We ran DFT-r2SCAN on ordered IrIn₀.₅Al₀.₅ [#123] and found that its electrons per atom (filled shells, Ir 5d) is 8.2, its band centre from the Fermi level (filled shells, Ir 5d) is -2.91 eV, its electrons per atom (filled shells, In 5s) is 0.9, its band centre from the Fermi level (filled shells, In 5s) is -7.32 eV, its electrons per atom (filled shells, In 5p) is 2.1 and its band centre from the Fermi level (filled shells, In 5p) is -4.68 eV. We ran DFT-HSE06 on Sr₂TiGeO₆ [#225] and found that its calculated least direct gap is 4.46 eV, its calculated band gap with spin-orbit coupling is 4.45 eV, its density is 5.73 g/cm³ and its energy above competing phases is 32 meV/atom. We ran r2SCAN+rVV10 on C₁₀H₉CdNO₈ [#2] and found that its hole mass (at 15° from [10−1]) is 20 m_e. When Y₄N₃ [#166] is calculated with r2SCAN+rVV10, the reflectance (450 nm) is 11 %, the reflectance (550 nm) is 18 %, the reflectance (633 nm) is 37 % and the reflectance (650 nm) is 40 %. We ran DFT-r2SCAN on TaW₇ [#229] (600 K) and found that its cubic forces at classical thermal displacements percent of harmonic is 10 and its four phonon percent of heat carrying phonons scattering is 19. We ran BEEF-vdW on ScTe [#129] (remark: doubtful: it includes the strain energy of another functional's geometry) and found that its energy of formation is -1.08 eV per atom. Experimentally, CaSO4·2H2O (C2/c) has a volume of 10.32 Å³/atom (320 K, diffraction). When gypsum (CaSO₄·2H₂O) is calculated with r2SCAN+rVV10, the volume is 10.0 Å³ per atom. When Ba₅Hf₄S₁₃ [#139] is calculated with r2SCAN+rVV10, the bulk over shear modulus is 1.84, the longitudinal sound speed is 4.89 km/s, the transverse sound speed is 2.75 km/s, the mean sound speed is 3.06 km/s, the Debye temperature is 309 K and the minimum lattice thermal conductivity is 0.67 W/(m K). When C replacing S (CS) in HgCd₂S₃ [#9] is calculated with the study of a defect (r2SCAN+rVV10, along one configuration coordinate), the defect's Huang-Rhys factor is 251.2. We ran r2SCAN+U+rVV10 on C₆H₄CuN₂O₁₀ [#15] and found that its other spins edge below the valence band top is 0.01 eV and its other spins edge above the conduction band bottom is 0.04 eV. We ran r2SCAN+rVV10 on the (101) surface of Y2GeAs [Cmcm] and found that its work function is 3.66 eV. We ran r2SCAN+SOC on electrons in ZnSnAs2 [P-4m2] (remark: The undoped crystal's own electrons and holes change the coefficient by 10 μV/K or more up to 10¹⁸ per cm³ at 600 K and up to 10¹⁹ at 900 K, and the second set's often at heavier doping and lower temperature too. Those values hang on the gap, and on giving electrons and holes the same relaxation time. r2SCAN usually makes a gap too narrow. HSE06 gives these bands a gap of 0.42 eV) and found that its highest power factor over relaxation time (300 K) is 3.3 ×10¹⁰ W/(m K² s), its highest power factor over relaxation time (600 K) is 11 ×10¹⁰ W/(m K² s) and its highest power factor over relaxation time (900 K) is 22 ×10¹⁰ W/(m K² s).